Simulation summary

DFT-PBEsol predicts that Li2Hg3PbBi4 (space group P4/mmm) has a calculated band gap of 0.00 eV.

DFT (r2SCAN) predicts that YSb2O4Cl (space group P4/mmm) has a formation energy of -2.20 eV per atom.

DFT (r2SCAN) predicts that the (10-13) surface of AcPdGe (space group P-6m2) has a surface energy of 0.94 J/m².

GLLB-SC gives PbF2 (lead difluoride) (space group Fm-3m) (remark: doubtful) a hole mass (harmonic mean over directions) of 6.147 m_e.

DFT (r2SCAN) gives CoSbAs (space group Cc) a formation energy of -0.16 eV per atom.

DFT-PBEsol predicts that In2B2N3P (space group Amm2) has a calculated band gap of 0.00 eV.

DFT (r2SCAN) gives ferrielectric copper indium thiophosphate a formation energy of -0.45 eV per atom.

In experiments on AgCd (Pm-3m), the volume is 18.46 Å³/atom (diffraction). SCAN predicts that AgCd (space group Pm-3m) has a volume of 18.4 Å³ per atom.

PET-OMat-S (machine-learned potential) gives Ge4Bi3SbTe10 (space group Pm) a volume of 33.7 Å³ per atom.

DFT-PBE predicts that Ta4Os4Rh (space group P4/mmm) has a density of 18.28 g/cm³, an energy above competing phases of 67 meV/atom, a cohesive energy of 8.23 eV/atom and a states at Fermi level of 0.87 per eV per atom.

DFT-PBEsol predicts that BaAuAs (space group P6_3/mmc) has an elastic constant C44 of 29.50 GPa, a Poisson's ratio (Hill average) of 0.264, a longitudinal speed of sound in a polycrystal of 3.495 km/s, a transverse speed of sound in a polycrystal of 1.980 km/s and an elastic Debye temperature of 219.8 K.

r2SCAN+rVV10 gives Cu2Te2I (space group Immm) a share of sunlight that a flat surface absorbs of 50 %, a plasmonic quality −ε1/ε2 at 633 nm of 1.57 and a reflectance at 633 nm of 43 %.

r2SCAN+rVV10 predicts that KGaGe (space group P6_3/mmc) (remark: without LO-TO splitting) has a highest zone-center phonon frequency of 277 cm⁻¹.

r2SCAN+U+rVV10 predicts that FeMoBr2Cl4 (space group C2/c) has a density of 3.71 g/cm³ and an energy above competing phases of 3 meV/atom.

hybrid DFT (HSE06) gives Ba3WO6 (space group I4/m) a calculated least direct gap of 4.40 eV and a density of 6.84 g/cm³.

r2SCANh predicts that Zn2GaPN4 (space group Pc) has a volume of 10.6 Å³ per atom.

PBEsol+DMFT at 600 K, paramagnetic predicts that Ba2FeMoO6 (space group I4/mmm) (double counting: following, kelvin: 600) has a gap of the paramagnet by DMFT of 0.8 eV, a paramagnet's largest lasting local moment along one axis by DMFT of 3.8 μB and a largest instantaneous local moment along one axis by DMFT of 3.87 μB.

r2SCAN, from the optical spectrum predicts that LiRh2P2 (space group I4/mmm) has a plasma energy of the free electrons of 3.81 eV.

DFT (r2SCAN) gives Ca2ScAsO6 (space group I4/m) a volume of 11.2 Å³ per atom.

In experiments on BN (F-43m), the volume is 5.91 Å³/atom (diffraction). PET-OMAD-S (machine-learned potential) gives wurtzite boron nitride a volume of 5.9 Å³ per atom.

r2SCAN with spin-orbit coupling predicts that lucabindiite (KAs4O6Cl) has a spin splitting at the valence edge in r2SCAN of 0.000 meV, a Rashba coefficient of the valence edge in r2SCAN of 0.00 eV Å, a split-off energy of the conduction edge in r2SCAN of 0.105 eV, a spin splitting at the conduction edge in r2SCAN of 0.000 meV and a Rashba coefficient of the conduction edge in r2SCAN of 0.00 eV Å.

r2SCAN+rVV10 predicts that ordered AgTe2I0.5Cl0.5 (space group C2) has a volume of 32.5 Å³ per atom.

hybrid DFT (HSE06) gives NaCu3Te2 (space group R-3m) a calculated band gap of 1.04 eV.

DFT (r2SCAN) predicts that ordered Hf0.5Zr0.5O (space group P-6) has a density of 9.93 g/cm³, an energy above competing phases of 48 meV/atom and a cohesive energy of 7.27 eV/atom.

r2SCAN+rVV10, by a search for non-collinear orders predicts that Ag2ReI6 (space group R-3) has a net moment with spins free to turn of 0.00 μB per formula unit.

DFT (r2SCAN) predicts that Zr3W2NiSi3 (space group Amm2) has a volume of 16.2 Å³ per atom.

PET-OMAD-S (machine-learned potential) gives C49 titanium disilicide (space group Cmcm) (remark: without LO-TO splitting) a highest zone-center phonon frequency of 458 cm⁻¹.

DFT-PBEsol predicts that rhombohedral iron trifluoride (shear strain of +1.12% between the [11-20] and [1-100] directions) has a mean distance to the nearest neighbour of 1.934 Å, a shortest distance from F to its first shell of neighbours of 1.932 Å and a longest distance from F to its first shell of neighbours of 1.938 Å.

DFT (LDA) predicts that tetragonal diplatinum silicide (P = 5 GPa) has a calculated band gap of 0.00 eV.

r2SCAN+rVV10 predicts that Ag2Au4S3 (space group Pnn2) has a volume of 22.2 Å³ per atom.

DFT (LDA) gives Sc2AlIn3N6 (space group C2/m) (shear strain of +1.12% between the [100] and [010] directions) a calculated band gap of 2.15 eV.

optB86b-vdW gives Sn3Br2Cl4 (space group Amm2) a density of 4.40 g/cm³ and an energy above competing phases of 34 meV/atom.